Simulation summary

La2AuNBr2 (space group Ibam); DFT-r2SCAN; calculated density: 6.61 g/cm^3; cohesive energy E_c: 4.90 eV atom⁻¹
NbSe2Cl2 (space group P-1); vdW-DF-cx; calculated density: 4.56 g/cm^3; energy relative to competing phases: -2 meV atom⁻¹
molybdenum aluminum silicide Mo3Al2Si4 (space group C222); DFT-r2SCAN; atomic volume: 13.9 A^3/atom
PaOS (space group P4/nmm); DFT-r2SCAN; max. atomic moment: 0.60 μ_B; magnetisation μ_0M: 0.00 T
uranium cobalt boride U2Co5B4 (space group Fmmm), compare: mixture; PBE against the same mixture; ΔE_PBE vs. competing-phase mixture: 57 meV atom⁻¹
lithium yttrium silicide LiYSi (space group P-62m); DFT-r2SCAN; calculated density: 3.40 g/cm^3; energy relative to competing phases: -68 meV atom⁻¹; cohesive energy E_c: 4.12 eV atom⁻¹; DOS(E_F): 0.06 per eV per atom
Be4AlPS4 (space group I-4); DFT-r2SCAN; atomic volume: 15.7 A^3/atom
Ba2LaSbO6 (space group C2/m); DFT-r2SCAN; computed band gap E_g: 4.79 eV
NaFeO2 (space group P41212); DFT-PBE; magnetic moment per atom: 0.00 μB/atom [measured: NaFeO2 (R-3m): saturation moment per atom = 1.25 μB (in a saturating field, pulsed-field magnetization to 25 T)]
TaSiB2 (space group R-3m); DFT-PBEsol; minimum optical phonon frequency ω_min at the Γ point (imaginary modes negative): 145.2 1/cm
sodium cadmium selenide Na2CdSe2 (space group Cmc21); DD-r2SCANH with spin-orbit coupling; computed band gap E_g: 2.79 eV
MgGaCrO4 (space group P-4m2); r2SCAN+U; atomic volume: 10.4 A^3/atom
antifluorite sodium telluride, P = 3 GPa; HSE06@PBE; computed band gap E_g: 3.21 eV
AlSb, doped with 10^17.6 cm⁻³ Mg, grown at 450 °C with anion share 0.5 and 10^−1 bar of hydrogen, annealed at 450 °C; VASP (PBEsol); log10 of the p-type carrier density in 1/cm³: 17.54; thermodynamic supersaturation: -0.359 eV
rock-salt HfN (space group Fm-3m); DFT-PBEsol; calculated density: 14.02 g/cm^3; average nearest-neighbor distance: 2.251 angstrom; lattice parameter a: 4.501 angstrom; ⟨d_NN⟩ (N site, 6-fold coordination): 2.251 angstrom [measured: density = 13840 kg/m³, a = 4.525 Å (rock-salt)]
Rb-Ag compound RbAg (space group Pm-3m); r2SCAN+rVV10; magnetic moment per atom: 0.00 μB/atom
GaAl5As6 (space group C2/m), (100) surface, 13.4 Å film; DFT-PBE (remark: doubtful); electronic DOS in a window of about ±0.2 eV centered on the Fermi energy: 0.262 states/eV per atom
diamond-cubic germanium (space group Fd-3m), under biaxial strain of +1.5% in the (001) plane, other dimensions fixed; Tersoff (force field); ΔE vs. the undeformed cell: 5.611 meV atom⁻¹; half-trace of the in-plane stress tensor (compression negative): 2.563 GPa
δ-AuSn (space group P63/mmc), +3% equibiaxial strain in (11-20); DFT-PBEsol; electronic DOS in a window of about ±0.2 eV centered on the Fermi energy: 0.339 states/eV per atom; Fermi velocity averaged over the Fermi surface: 11.07 10⁵ m/s; half-trace of the in-plane stress tensor (compression negative): 2.635 GPa
Na2CdO2 (space group Pbcn); DFT-PBE; calculated density: 4.13 g/cm^3; energy relative to competing phases: -6 meV atom⁻¹; cohesive energy E_c: 3.01 eV atom⁻¹
Sc2BC2 (space group I4/mmm); DFT-r2SCAN; electronic DOS in a window of about ±0.2 eV centered on the Fermi energy: 0.349 states/eV per atom; orientationally averaged unscreened plasma frequency: 3.859 eV; ab-plane unscreened plasma frequency: 2.941 eV; c-axis Drude plasma frequency: 5.232 eV; (ρλ)_avg over directions: 15.66 10⁻¹⁶ Ω m²; ρλ figure of merit for basal-plane transport: 20.69 10⁻¹⁶ Ω m²
tantalum carbide Ta8C5 (space group R-3m); BLYP; electronic DOS in a window of about ±0.4 eV centered on the Fermi energy: 0.443 states/eV per atom
cesium copper indium bromide Cs2CuInBr6 (space group Fm-3m); DFT-HSE06; computed direct gap E_g^dir: 0.41 eV
beryllium titanium silicide BeTiSi (space group P63/mmc); DFT (LDA); minimum optical phonon frequency ω_min at the Γ point (imaginary modes negative): 251.9 1/cm